Crystal  Space group  Case  experiment  Theory  Remark  Magnetic moment [Bohr magnetons per atom]
B4EuOs4  P42/n, No. 86  -  -  r2SCAN meta-GGA  -  0.64
Co4GaGe3Sc2  P-4m2, No. 115  -  -  r2SCAN meta-GGA  -  0.00
CrMn2Br6  C2/m  -  -  B1WC  -  1.56
perovskite O3TiY  -  -  net moment 0.168 μB/atom (in a field of 7 T along the easy axis, at 5 K, by SQUID magnetometry, on a single crystal)  PBE0  -  0.20
PdPt14V  P4/mmm, No. 123  -  -  r2SCAN meta-GGA  -  0.01
CrNbSe5  P21/m, No. 11  -  -  DFT-LDA  -  0.38
NbRb3S8Y3  R-3m, No. 166  -  -  r2SCAN+rVV10  -  0.00
CeTe3Tl3  P21/m, No. 11  -  -  r2SCAN+rVV10  -  0.00
Mn4OF6  P42/nmc  -  -  r2SCAN+U  -  0.00
B2BeIr4PtSc2  P4/mbm, No. 127  -  -  r2SCAN meta-GGA  -  0.00
AlTe  R3m, No. 160  -  -  r2SCAN+D4  -  0.00
Ni3Pd3Pt2  R3m, No. 160  on the lattice of Fe3Pt2Ni3  -  r2SCAN meta-GGA  -  0.51
Na3Np2S6Y  C2/m, No. 12  -  -  r2SCAN meta-GGA  -  0.67
K2NiVS4  Fddd  -  -  r2SCAN meta-GGA  -  0.12
Ba3NbF10  Cmcm  -  -  r2SCAN meta-GGA  -  0.07
Lu2Co2Pb  Cmmm  -  -  r2SCAN meta-GGA  -  0.00
Co6Ge6Mg  P-62m, No. 189  -  -  r2SCAN meta-GGA  -  0.00
RhC4N2H4Br2  Cmmm, No. 65  -  -  r2SCAN+rVV10  -  0.08
Ce2PaS6Tl2  C2/m, No. 12  -  -  r2SCAN+rVV10  -  0.27
RbAgFeBr5  C2/c  -  -  r2SCAN+U+rVV10  -  0.00
F2NiPt  R-3m, No. 166  +2.4% biaxial strain in the (0001) plane  -  rev-vdW-DF2  -  0.51
AuC2Hf4N  R-3m, No. 166  -  -  DFT (PBEsol)  -  0.00
Mn2Se3S  Pm  -  -  r2SCAN+rVV10  -  1.00
AgCoFeV  Pmmm, No. 47  -  -  WC  doubtful  0.23
Co4Fe6NiPt  C2/m, No. 12  -  -  DFT (PBEsol)  -  2.02
Ba3CeS6Sc  R-3c, No. 167  -  -  r2SCAN+rVV10  -  0.00
F6NiSn  R-3, No. 148  -  -  r2SCAN+U  -  0.00
MnNi2AuN  P4/mmm  -  -  r2SCAN meta-GGA  -  0.84
AlCu2Ni3  P-3m1, No. 164  -  -  r2SCAN meta-GGA  -  0.09
MnO6Po2  P21/c, No. 14  -  -  r2SCAN+U  -  0.33
PSeU  P4/nmm, No. 129  -  PSeU (I4/mmm): saturation moment per atom 0.3433 μB (5 K, spontaneous moment from easy-axis magnetisation)  rMS-RPBEl  -  0.73
AtLi  Fm-3m, No. 225  -  -  r2SCAN+rVV10  -  0.00